IrPd3B2 (Pm) by r2SCAN => distance to the convex hull 51 meV per atom, atomization energy per atom 5.54 eV/atom, N(E_F) 0.24 per eV per atom, bare linear specific-heat coefficient γ_b 3.42 mJ/(mol K²), D_calc 11.66 g/cm3, formation energy with SOC -0.230 eV/atom
CaPt2AlGe (P4/nmm) by r2SCAN => distance to the convex hull 41 meV per atom, atomization energy per atom 5.17 eV/atom, N(E_F) 0.56 per eV per atom, bare linear specific-heat coefficient γ_b 6.55 mJ/(mol K²), D_calc 9.51 g/cm3, formation energy with SOC -0.974 eV/atom
La2YAu2 (P4/mbm) by r2SCAN => distance to the convex hull 38 meV per atom, atomization energy per atom 4.49 eV/atom, N(E_F) 1.01 per eV per atom, bare linear specific-heat coefficient γ_b 11.95 mJ/(mol K²), D_calc 8.95 g/cm3, formation energy with SOC -0.753 eV/atom
MgPtCuAl (F-43m) by r2SCAN => distance to the convex hull 44 meV per atom, atomization energy per atom 4.36 eV/atom, N(E_F) 0.28 per eV per atom, bare linear specific-heat coefficient γ_b 2.64 mJ/(mol K²), D_calc 8.96 g/cm3, formation energy with SOC -0.630 eV/atom
YZn4Ga2 (Cmmm) by r2SCAN => distance to the convex hull 46 meV per atom, atomization energy per atom 2.57 eV/atom, N(E_F) 0.27 per eV per atom, bare linear specific-heat coefficient γ_b 4.48 mJ/(mol K²), D_calc 6.88 g/cm3
Hf2Mn3Fe (R-3m), +1.5% biaxial strain in the (10-10) plane by PBEsol+DMFT => electronic specific heat coefficient C_el/T 51.168 mJ/(mol K²)
Nb2C (P-3m1), +0.75% biaxial strain in the (10-10) plane by PBEsol+DMFT => electronic specific heat coefficient C_el/T 2.697 mJ/(mol K²); vs observed: unstrained NbC0.5 (alloy, orthorhombic): Sommerfeld coefficient = 0.839 mJ/(mol K²)
Sc4PdCu2Al (R-3m) by r2SCAN => distance to the convex hull 15 meV per atom, atomization energy per atom 4.43 eV/atom, N(E_F) 0.70 per eV per atom, bare linear specific-heat coefficient γ_b 13.12 mJ/(mol K²), D_calc 5.12 g/cm3
a-La0.47Al0.28Hf0.25O1.625 by r²SCAN+rVV10 (remark: a learned potential made the glass) => vibrational entropy at 300 K 2.60 k_B per atom, zero-point energy (ZPE) 65.2 meV per atom
Co6In2CN (Fm-3m) by PBEsol+DMFT => electronic specific heat coefficient C_el/T 60.39 mJ/(mol K²)
YIrO5 (C2/c) by r2SCAN => distance to the convex hull 135 meV per atom, atomization energy per atom 5.32 eV/atom, N(E_F) 0.43 per eV per atom, bare linear specific-heat coefficient γ_b 7.07 mJ/(mol K²), D_calc 6.18 g/cm3, formation energy with SOC -1.703 eV/atom
Ta4Cr (I4/m) by r2SCAN => distance to the convex hull 69 meV per atom, atomization energy per atom 7.00 eV/atom, N(E_F) 1.05 per eV per atom, bare linear specific-heat coefficient γ_b 12.35 mJ/(mol K²), D_calc 15.34 g/cm3, formation energy with SOC 0.053 eV/atom
RuPt4Ni3 (I4/mmm) by PBEsol+DMFT => electronic specific heat coefficient C_el/T 53.208 mJ/(mol K²)
Au5Sn by r2SCAN => volume change relative to the constituent elements -4.27 %, heat of formation -16.14 kJ/mol, ΔE vs. competing phases 21.06 kJ/mol
half-Heusler MgNiBi by r2SCAN => vibrational entropy S_vib at T = 50 K 12.6 J/(mol K), vibrational entropy S_vib at T = 100 K 39.0 J/(mol K), vibrational entropy S_vib at T = 200 K 80.4 J/(mol K), vibrational entropy S_vib at T = 298 K 108.0 J/(mol K), vibrational entropy S_vib at T = 600 K 159.0 J/(mol K), vibrational entropy S_vib at T = 1000 K 196.8 J/(mol K)
Fe2CuAl3 (P4/mmm) by PBEsol+DMFT => electronic specific heat coefficient C_el/T 18.228 mJ/(mol K²)
Sr3YS4 (Cmmm) by r²SCAN+rVV10 => distance to the convex hull 36 meV per atom, atomization energy per atom 5.22 eV/atom, N(E_F) 0.23 per eV per atom, bare linear specific-heat coefficient γ_b 4.40 mJ/(mol K²), D_calc 3.96 g/cm3
AgVS2 (C2/m) by r2SCAN => distance to the convex hull 15 meV per atom, atomization energy per atom 4.17 eV/atom, N(E_F) 0.12 per eV per atom, bare linear specific-heat coefficient γ_b 1.16 mJ/(mol K²), D_calc 4.81 g/cm3
Ni2Rh6Ga (C2/c) by r2SCAN => distance to the convex hull 79 meV per atom, atomization energy per atom 5.08 eV/atom, N(E_F) 1.25 per eV per atom, bare linear specific-heat coefficient γ_b 26.55 mJ/(mol K²), D_calc 11.26 g/cm3
AuPdSn (F-43m) by PBEsol+DMFT => electronic specific heat coefficient C_el/T 3.165 mJ/(mol K²)
Sc3CoRu2 (Cmmm) by r2SCAN => distance to the convex hull 10 meV per atom, atomization energy per atom 5.38 eV/atom, N(E_F) 0.49 per eV per atom, bare linear specific-heat coefficient γ_b 6.90 mJ/(mol K²), D_calc 6.81 g/cm3
Co2VSi (P4/mmm) by r2SCAN => distance to the convex hull 152 meV per atom, atomization energy per atom 5.01 eV/atom, N(E_F) 0.45 per eV per atom, bare linear specific-heat coefficient γ_b 4.20 mJ/(mol K²), D_calc 7.55 g/cm3
Y4Ru3 (I-43m) by r2SCAN => distance to the convex hull 1 meV per atom, atomization energy per atom 5.38 eV/atom, N(E_F) 0.48 per eV per atom, bare linear specific-heat coefficient γ_b 7.91 mJ/(mol K²), D_calc 7.18 g/cm3
PdAs2 (Pa-3) by r2SCAN => vibrational entropy S_vib at T = 50 K 6.3 J/(mol K), vibrational entropy S_vib at T = 100 K 26.4 J/(mol K), vibrational entropy S_vib at T = 200 K 64.5 J/(mol K), vibrational entropy S_vib at T = 298 K 91.2 J/(mol K), vibrational entropy S_vib at T = 600 K 141.6 J/(mol K), vibrational entropy S_vib at T = 1000 K 179.4 J/(mol K)
Ba2Pd3Zn (Pmm2) by r2SCAN => distance to the convex hull 80 meV per atom, atomization energy per atom 3.52 eV/atom, N(E_F) 0.40 per eV per atom, bare linear specific-heat coefficient γ_b 5.70 mJ/(mol K²), D_calc 6.96 g/cm3
Pr3Si2O7Cl3 (P21) by r2SCAN => vibrational entropy S_vib at T = 50 K 27 J/(mol K), vibrational entropy S_vib at T = 100 K 98 J/(mol K), vibrational entropy S_vib at T = 200 K 232 J/(mol K), vibrational entropy S_vib at T = 298 K 338 J/(mol K), vibrational entropy S_vib at T = 600 K 558 J/(mol K), vibrational entropy S_vib at T = 1000 K 738 J/(mol K)
Pb3SSe2 (P-3m1) by PBEsol => lowest q = 0 optical phonon frequency ν_opt (minus sign if imaginary) 46.40 1/cm, isotropically averaged linear thermal expansion coefficient (TEC) at 300 K 18.65 ppm/°C, CTE perpendicular to c at 300 K 18.96 ppm/°C, α_c at 300 K 18.04 ppm/°C, Grüneisen parameter at 300 K 2.128, C_p(300 K) 151.86 J/(mol K)
La2MgIr4Si3 (P-4m2) by r2SCAN => distance to the convex hull 35 meV per atom, atomization energy per atom 6.20 eV/atom, N(E_F) 0.65 per eV per atom, bare linear specific-heat coefficient γ_b 15.4 mJ/(mol K²), D_calc 10.63 g/cm3, formation energy with SOC -0.981 eV/atom
Ti2Ag (I4/mmm), +0.75% uniaxial strain along [100] by PBEsol+DMFT => electronic specific heat coefficient C_el/T 4.530 mJ/(mol K²)
Sr3Pd4Ga4 (I-43m) by r2SCAN => distance to the convex hull 15 meV per atom, atomization energy per atom 3.74 eV/atom, N(E_F) 0.25 per eV per atom, bare linear specific-heat coefficient γ_b 6.5 mJ/(mol K²), D_calc 6.61 g/cm3
a-Ge39S38Sb23 by r²SCAN+rVV10 (remark: a learned potential made the glass) => vibrational entropy at 300 K 4.33 k_B per atom, zero-point energy (ZPE) 32.5 meV per atom
PtAl (C2/m) by r2SCAN => distance to the convex hull 76 meV per atom, atomization energy per atom 5.67 eV/atom, N(E_F) 0.18 per eV per atom, bare linear specific-heat coefficient γ_b 0.82 mJ/(mol K²), D_calc 12.62 g/cm3, formation energy with SOC -1.004 eV/atom; vs observed: PtAl (P213): Sommerfeld coefficient = 0.86 mJ/(mol K²) (roughly, at low temperatures, from the heat capacity, on a single crystal), formation enthalpy = -199.9 kJ/mol, or -1.036 eV/atom (quoted from the de Boer and Pretorius compilations); PtAl (P213): density = 12.8 g/cm³ (X-ray)